Computed values

r²SCAN predicts that Zr4C3P (No. 194) has a lattice constant a of 3.404 Å and a lattice constant c of 23.00 Å.
r2SCAN+rVV10 predicts that WMo3Se7Te (No. 6) has a lattice constant a of 5.768 Å, a lattice constant b of 3.332 Å and a lattice constant c of 13.31 Å.
r²SCAN predicts that Ca2CdO3 (Immm) has a lattice constant a of 3.388 Å, a lattice constant b of 4.783 Å, a lattice constant c of 10.07 Å, a density of 4.894 g/cm³ and a mean distance to the nearest neighbour of 2.381 Å.
B3LYP gives FePS3 (C2/m) (remark: it relaxed far from the starting structure) a lattice constant a of 6.069 Å, a lattice constant b of 10.540 Å, a lattice constant c of 11.362 Å and a cell angle β of 102.82 degrees. In experiments on FePS3 (C2/m), a = 5.958, b = 10.31, c = 6.73 Å (powder X-ray diffraction, on the paper's own axes).